Computed values

Rb2IrBr2Cl4 (space group I4/mmm) by r²SCAN+rVV10 → lightness in the CIE L*a*b* color space 38, a* 2, CIELAB b* -6, CIELAB chroma C* 6
K3PrPm2O6 (space group C2/m) by DFT-r2SCAN → hole mass 2° off the a-axis 2.3 m₀, m*h,b 2.4 m₀, hole effective mass at 2° from the normal to the ab plane 8.4 m₀
ZnPbO3 (space group R32) by DFT-r2SCAN → lowest zone-center optical phonon frequency (negative if imaginary) 96.55 1/cm, average κL at 300 K 3.478 W m-1 K-1, 300 K lattice thermal conductivity (LTC) transverse to the c axis 3.455 W m-1 K-1, c-axis component of the lattice thermal conductivity tensor at 300 K 3.525 W m-1 K-1, isotropic average of the lattice thermal conductivity tensor at 300 K in the absence of isotopic disorder 3.486 W m-1 K-1
GeSbTe (space group Pnna) by r²SCAN+rVV10 → bulk modulus B 25 GPa
GeSe2 (space group Ibam) by HSE06+D3 → net magnetic moment μ 0.00 μB per atom
ZrIrSn (space group P-62m) by DFT-r2SCAN → spectral position of the reflectivity minimum 660 nm, reflectivity at the dip wavelength 47 %
Cu2MgO4 (space group I4_1/a) by DFT-r2SCAN → αe 1.28, electron polaron stabilization energy 50 meV, conduction-band polaron mass 2.6 m₀, Frohlich coupling strength for holes 1.62, polaron binding energy Ep (holes) 66 meV, h⁺ polaron eff. mass 4.6 m₀
ordered HfVSi0.5Ge0.5 (space group Cmmm) by BLYP (remark: doubtful: it includes the strain energy of another functional's geometry) → relative energy vs. Cmcm ordering -3.226 meV per atom
La6AuAl2 (space group P-62m) by DFT-r2SCAN → Vzz at the Al nucleus 3.05 ×10²¹ V/m², (Vxx − Vyy)/Vzz at the Al site 0.06, magnitude of the Al quadrupole coupling constant 10.8 MHz, maximum aluminum nuclear quadrupole resonance (NQR) frequency 3.24 MHz
La4ZnGa3 (space group I4/mmm) by DFT-r2SCAN → shear modulus μ 27.5 GPa, E-modulus 70.5 GPa, ν 0.28, theoretical density 6.42 g cm⁻³, bulk modulus 54.0 GPa, universal anisotropic index 0.86
Li4Al3NbO8 (space group P3m1) by DFT-r2SCAN → bulk modulus B 148 GPa
(010)-oriented ordered Hg0.4Zn0.6Se0.8Te0.2 surface (space group R3m), 6.3 Å thin film by r²SCAN+D4 → E_vac − E_VBM 5.66 eV
RbPu2F8 (space group C2/m) by r²SCAN+U → ⟨q_Bader⟩(Rb) 0.93 e, ⟨q_Bader⟩(Pu) 2.62 e, ⟨q_Bader⟩(F) -0.77 e
Ca2TaN3 (space group Cmc2_1) by DFT-r2SCAN → electron effective mass along c 0.41 m₀, electron mass parallel to the a-axis 0.42 m₀, electron effective mass along b 1.9 m₀
Cs3Mg2Cl7 (space group I4/mmm), at 300 K by r²SCAN+rVV10 → a-axis lattice thermal conductivity 1.5 W m-1 K-1, lattice thermal conductivity along the b axis 1.5 W m-1 K-1, lattice part of the thermal conductivity along c 0.58 W m-1 K-1
ordered SnSi1.5Ge0.5C2 (space group R3m) by PET-OMAD-S (machine-learned potential) → lowest zone-center optical phonon frequency (negative if imaginary) 65.66 1/cm
YbMnO3 (space group P63cm) by DFT-HSE06 → largest sphere-integrated Mn moment magnitude 3.26 μ_B, largest sphere-integrated Yb moment magnitude 0.98 μ_B [measured: ordered moment = 3.23 μB (for Mn, at 1.5 K, by neutron diffraction, on a powder), ordered moment = 1.76 μB (hexagonal manganite, single crystal, for Yb, 2 K, single-crystal neutron diffraction)]
Pb2Ge(SeO3)4 (space group P21/c) by DFT-r2SCAN → ⟨q_Bader⟩(Pb) 1.48 e, ⟨q_Bader⟩(Ge) 2.57 e, ⟨q_Bader⟩(Se) 2.08 e, ⟨q_Bader⟩(O) -1.16 e
Ba2Pd5Ga4 (space group Fmmm) by DFT-r2SCAN → ε2 at 3 eV excluding the intraband (Drude) term 7.7, ε2 at 5 eV excluding the intraband (Drude) term 5.4
CdMgSe2 (space group P3m1), +3.6% shear strain between [11-20] and [1-100] by DFT-PBEsol → theoretical Eg^dir 1.127 eV
(22-1)-oriented ZrCu surface (space group Cm) by DFT-r2SCAN → surface energy σ 1.70 J m-2
alpha-MgSO4 by DD-RSH-CAM → theoretical Eg 10.70 eV
V4Fe3Co3Al2 (space group I4/mmm) by DFT-PBEsol → formation energy -0.31 eV/atom
BiFe2SbO6 (space group Cmc2_1) by r²SCAN+U → maximal altermagnetic spin-splitting energy 0.18 eV, average altermagnetic spin splitting 0.047 eV, energy gain of the most stable altermagnetic configuration over the lowest non-altermagnetic one 1.7 meV per magnetic atom